DFT results

compound & symmetry & theory & remark & formation energy per atom [eV per atom] & measured \\
\hline
Na2YBiTeSe3 & Pm, monoclinic & PET-MAD-S 1.6 (machine-learned potential) & - & -1.34 & - \\
Ta2WRu3 & Amm2, orthorhombic & LAK & doubtful: it includes the strain energy of another functional's geometry & -0.07 & - \\
CaMn2SnO6 & R3, rhombohedral & r²SCAN+U & - & -2.23 & - \\
Ti2V2Au & I4/mmm, tetragonal & HSE06 & - & -0.21 & - \\
Pt2FeNi & Imm2 & HSE06 & doubtful: it includes the strain energy of another functional's geometry & -0.35 & - \\
Ca2ZnO3 & Cmc21, orthorhombic & r2SCAN & - & -2.59 & - \\
Al4PAsSb2 & I-42m & LAK & doubtful: it includes the strain energy of another functional's geometry & -0.39 & - \\
RbCuSe & P63/mmc, hexagonal & PBEsol & - & -0.64 & - \\
AgZnF3 & R-3c, rhombohedral & r2SCAN & - & -2.03 & - \\
Pd2NiAu3Sn6 & C2/m, monoclinic & optB86b-vdW & doubtful: it includes the strain energy of another functional's geometry & -0.33 & - \\
RbK2GaSb2 & Ibam, orthorhombic & r²SCAN+rVV10 & - & -0.52 & - \\
Tb2MgNi6Al8Si & Cmmm & PBEsol & - & -0.64 & - \\
RhSbAs & P21/c, monoclinic & r²SCAN+rVV10 & - & -0.57 & - \\
Na2RhP2 & P4/mbm, tetragonal & r2SCAN & - & -0.69 & - \\
AgTa2F12 & P-1, triclinic & r²SCAN+rVV10 & - & -3.07 & - \\
W2O3I4 & P2/m, monoclinic & r²SCAN+U+rVV10 & - & -1.03 & - \\
Sr2Mg2Pd2SnGe3 & C2 & r2SCAN & - & -0.63 & - \\
W3TiS7Te & P3m1, trigonal & SOGGA & doubtful: it includes the strain energy of another functional's geometry & -0.85 & - \\
NiNb2O6 (nickel niobate) & C2/m, monoclinic & r²SCAN+U & - & -2.59 & - \\
CaTlInBr2Cl2 & Cm & r2SCAN & - & -1.68 & - \\
NiBi3 & Pnma, orthorhombic & revTPSS & - & -0.08 & formation enthalpy -8.001 kJ/mol (298.15 K, solution calorimetry in liquid Bi) \\
CeU3B3C5 & Pmm2, orthorhombic & PBEsol & - & -0.35 & - \\
Pd5CuHg3 & P-31m, trigonal & r2SCAN & - & -0.18 & - \\
Li2AcPuO6 & R-3, rhombohedral & r2SCAN & - & -2.73 & - \\
Li3CrCl6 & R-3, rhombohedral & r²SCAN+U & - & -1.76 & - \\
YS2 (yttrium disulfide) & Immm, orthorhombic & WC & doubtful: it includes the strain energy of another functional's geometry & -1.96 & - \\
Sc4Zr2Sn3N3 & C2/c & r2SCAN & - & -1.35 & - \\
Ba4TiTa3O12 & Im-3m, cubic & r2SCAN & - & -3.24 & - \\
ordered ZnSb0.5As0.5 & P212121, orthorhombic & r²SCAN+rVV10 & - & -0.10 & - \\
CuGe2O5 & P21/m, monoclinic & r2SCAN & - & -1.53 & - \\
ordered Mg0.4Hg0.2Zn0.4Te & I-4m2, tetragonal & r2SCAN & - & -0.67 & - \\
Sr3C & Cmme, orthorhombic & HSE06 & - & 0.65 & - \\